First-principles data

Task: estimate the r²SCAN result for monoclinic KH₄C₂PO₆ [P2₁].
Answer: volume 10.9 Å³/atom
When KH4C2PO6 (P21) is measured, the volume is 10.99 Å³/atom (diffraction).

Task: estimate the r²SCAN+rVV10 result for rhombohedral BTe [R-3m] (at 300 kelvin).
Answer: frequency below which heat is carried in 100 nm grains (50%) 104 cm-1 and frequency below which heat is carried in 100 nm grains (90%) 153 cm-1

Q: What does vdW-DF give for 1T-TiSe₂ (-0.75% strain applied along the [1-100] axis)?
A: The volume is 24.4 Å³/atom.
Experiment gives unstrained TiSe2 (P-3m1) a volume of 21.80 Å³/atom (diffraction).

Task: estimate the r²SCAN + spin-orbit coupling result for positive charge carriers (holes) in orthorhombic NaCl₃ [Pnma] (remark: The holes are so heavy that they may hop rather than move in bands, which the calculation assumes).
Answer: Seebeck coefficient at 900 K (doping 1e+18 per cm³) 875 μV/K, Seebeck coefficient at 900 K (doping 1e+19 per cm³) 677 μV/K, Seebeck coefficient at 900 K (doping 1e+20 per cm³) 478 μV/K and Seebeck coefficient at 900 K (doping 1e+21 per cm³) 282 μV/K

Task: estimate the r²SCAN result for MgGeS2 [P4/mmm].
Answer: bulk modulus 74 GPa

Q: What does r²SCAN+U give for MnAlCrO₄ spinel [Imma]?
A: The magnetisation is 0.32 T.
In the lab, MnAlCrO4 (spinel, Fd-3m) shows a saturation moment per atom of 0.179 μB (0 K).

Q: What does r²SCAN give for U2Co3Al9 [Cmcm]?
A: The density is 6.79 g/cm³.

Q: What does HSE give for monoclinic Sn₂SiSe₄ [Cm]?
A: The calculated band gap is 0.80 eV.

Q: What does HSE give for rhombohedral Na₃AsO₃S [R3c]?
A: The calculated least direct gap is 4.75 eV and the calculated band gap with spin-orbit coupling is 4.73 eV.

Task: estimate the GGA-PBEsol result for a neutral Ir vacancy in ZrTa2Ir2Ga2 [R-3m] (28-atom cell, from the pure elements).
Answer: formation energy 4.40 eV

Task: estimate the r²SCAN+rVV10 result for amorphous Hf47Zr27Mg16La10 oxide (remark: a learned potential made the glass).
Answer: density 7.200 g/cm³, Young's modulus 131.501 GPa, mean coordination of the cations 6.257, mean bond length 2.153 Å and formation energy -3.614 eV/atom

Task: estimate the PET-OMat-S (machine-learned potential) result for tetragonal Co₂CuAl₄ [I4/mmm].
Answer: lowest optical phonon at the zone centre (negative if imaginary) 65.19 cm⁻¹

Task: estimate the r²SCAN+rVV10 shifted to the HSE06 gap result for rhombohedral RbLiTl₂Cl₈ [R32].
Answer: refractive index at long wavelengths 1.84, electronic permittivity 3.40, refractive index at 589 nm 1.91, birefringence at long wavelengths 0.064, birefringence at 589 nm 0.080 and Abbe number 16

Task: estimate the r²SCAN+rVV10 result for KIn2Sb2 [C2/m] (remark: with spin-orbit coupling).
Answer: energy above competing phases 41 meV/atom

Task: estimate the r²SCAN result for amorphous Ni44Au31B18P7 (remark: a learned potential made the glass; this method failed its lab check).
Answer: total thermal conductivity (600 K) 11.3 W/(m K)

Q: What does r²SCAN give for the vacancy-Si pair (V_C–Si_C) in 4H-SiC (remark: Si_C–v_C can rearrange into a lower defect)?
A: The binding energy (positive if they attract) (Si_C(0) + v_C(+2) → Si_C–v_C(+2)) is 0.62 eV, the binding energy (positive if they attract) (Si_C(0) + v_C(+1) → Si_C–v_C(+1)) is 1.05 eV, the binding energy (positive if they attract) (Si_C(0) + v_C(0) → Si_C–v_C(0)) is 1.48 eV and the binding energy (positive if they attract) (Si_C(0) + v_C(-1) → Si_C–v_C(-1)) is 1.46 eV.